At the MACE-MPA-0 (machine-learned potential) level, Ag3Sb (Pmmn) shows a V/N of 20.1 Å³/atom. Measurements on Ag3Sb (Pmmn) find a volume of 19.03 Å³/atom (diffraction). At the HSE06 level, CdMgS₂Se₂Zn₂ (C2) shows a lowest zone-centre optic mode frequency (negative when imaginary) of 68.96 cm⁻¹. According to r²SCAN, In₅Ir₂La₄ (P2/m) has a perceptual lightness L* of 79, an a* value of 1, a CIE b* of 4 and a C* of 5. According to r²SCAN, GeLi₃S₈Sc₃ (R-3m) has a shortest Ge–S bond length of 2.44 Å, a shortest Sc–S bond length of 2.56 Å and a shortest Li–S bond length of 2.63 Å. According to MS-PBEl, Rh2Cu4Al9 (P-3m1) (remark: doubtful: it includes the strain energy of another functional's geometry) has an enthalpy of formation of -0.49 eV/atom. At the r2SCAN+rVV10 level, amorphous Ga₃₀Ge₂₅Se₃₃Te₁₂ (remark: a learned potential made the glass; its conductivities tend to be high) shows a Cahill minimum lattice thermal conductivity at room temperature of 0.43 W m-1 K-1, a Cahill-Pohl lower limit to the thermal conductivity at high T of 0.44 W m-1 K-1, a longitudinal sound speed cL of 3.29 km/s and a transverse sound velocity of 1.88 km/s. According to r²SCAN, Ag₃MgZn (C2/c) has a V/N of 16.8 Å³/atom. At the r²SCAN level, NiNpOsU (F-43m) shows an imaginary part of the interband dielectric function at 0.5 eV of 40, an imaginary part of the interband dielectric function at 0.75 eV of 49, an imaginary part of the interband dielectric function at 1 eV of 51, an imaginary part of the interband dielectric function at 1.25 eV of 53, an imaginary part of the interband dielectric function at 1.5 eV of 53 and an imaginary part of the interband dielectric function at 2 eV of 49. According to r²SCAN, Ga₂Ni₅Si (I4/mmm) has a stiffness matrix element C11 of 281 GPa, a stiffness matrix element C12 of 135 GPa, a stiffness matrix element C13 of 184 GPa, a stiffness matrix element C33 of 240 GPa, a stiffness matrix element C44 of 109 GPa and a stiffness matrix element C66 of 99.7 GPa. At the r2SCAN+rVV10 level, amorphous Ge₀.₃Te₀.₄Se₀.₃ (remark: a learned potential made the glass) shows a phonon heat capacity Cv(100 K) in the harmonic approximation of 0.191 J/g·K, a phonon heat capacity Cv(150 K) in the harmonic approximation of 0.221 J/g·K, a phonon heat capacity Cv(200 K) in the harmonic approximation of 0.236 J/g·K, a phonon heat capacity Cv(250 K) in the harmonic approximation of 0.243 J/g·K, a phonon heat capacity Cv(300 K) in the harmonic approximation of 0.248 J/g·K and a phonon heat capacity Cv(400 K) in the harmonic approximation of 0.252 J/g·K. At the r²SCAN level, MnNiRbS₃ (P2₁/m) shows a V/N of 22.8 Å³/atom. According to r2SCAN+rVV10, amorphous Ge₁₄P₉S₂₇Te₅₀ (remark: a learned potential made the glass) has a volumetric mass density of 4.459 g/cc, a Young modulus of 17.721 GPa, an average coordination number Z of 2.423, an average nearest-neighbor bond length of 2.488 Å and a formation energy relative to the pure elements of -0.023 eV/atom.